Calculated properties

Ca2Au3Bi [P6/mmm] by r²SCAN => formation enthalpy -0.69 eV per atom
Ag₂SiSe₃ [Cmc2₁] by r²SCAN+D4 => formation enthalpy -0.31 eV per atom
Sn5Ge10Pb [P3m1] by MACE-MPA-0 (machine-learned potential) => formation enthalpy 0.09 eV per atom
ordered HfS₁.₇₅Se₀.₂₅ [Cm] by rev-vdW-DF2 (remark: doubtful: it includes the strain energy of another functional's geometry) => formation enthalpy -1.76 eV per atom
TaNi2B2 [I4/mmm] by r²SCAN => formation enthalpy -0.55 eV per atom
Pb₂Lu₂O₅ (lead lutetium oxide) [P4/mmm] by GGA-PBEsol => formation enthalpy -2.22 eV per atom
ordered Mg₀.₇₅Zn₀.₂₅Al₃ [P4/mmm] by r²SCAN => formation enthalpy 0.02 eV per atom
TaBaO₂N [P4/mmm] by HSE06 => formation enthalpy -2.39 eV per atom
VMo₂O₈ (vanadium molybdenum oxide) [P-3m1] by r²SCAN+rVV10 => formation enthalpy -2.23 eV per atom
Ni₂CrTaO₆ (nickel chromium tantalum oxide) [R3] by OFR2 (remark: doubtful: it includes the strain energy of another functional's geometry) => formation enthalpy -1.92 eV per atom
ordered Hf₀.₅Ti₀.₅Ru [P4/mmm] by HSE06 => formation enthalpy -0.97 eV per atom
SrTi₃B₄O₁₂ [C2] by r²SCAN+U => formation enthalpy -3.02 eV per atom
HgSnAsSb [I212121] by PET-OMAD-S (machine-learned potential) => formation enthalpy 0.04 eV per atom
IrPtNi₂Al₄ intermetallic [I4mm] by RPA@r²SCAN => formation enthalpy -0.78 eV per atom
CuHf2P3 [P-4m2] by HSE06 => formation enthalpy -0.85 eV per atom
RhClI₂ [C2/m] by optB88-vdW => formation enthalpy -0.71 eV per atom
Li₂YScS₄ (lithium yttrium scandium sulfide) [P2/m] by GGA-PBEsol => formation enthalpy -1.87 eV per atom
Zr₂InN (zirconium indium nitride) [P6₃/mmc] by r²SCAN => formation enthalpy -1.22 eV per atom
LaNiSn intermetallic [C2/m] by r²SCAN => formation enthalpy -0.64 eV per atom
NiO (nickel oxide) [P6₃/mmc] by r²SCAN+U => formation enthalpy -1.15 eV per atom; vs experimental value: NiO (Fm-3m): formation enthalpy = -239.7 kJ/mol, or -1.242 eV/atom (298 K, Kubaschewski thermochemical tables)
Zn₁₁InGa intermetallic [C2/m] by r²SCAN => formation enthalpy 0.09 eV per atom
NaInBiH [P63mc] by r²SCAN-L (remark: doubtful: it includes the strain energy of another functional's geometry) => formation enthalpy -0.18 eV per atom
Sn₂C (tin carbide) [I4₁/amd] by r²SCAN => formation enthalpy 0.87 eV per atom
BiYOS₂ [Ima2] by r²SCAN+D3(BJ) (remark: doubtful: it includes the strain energy of another functional's geometry) => formation enthalpy -1.88 eV per atom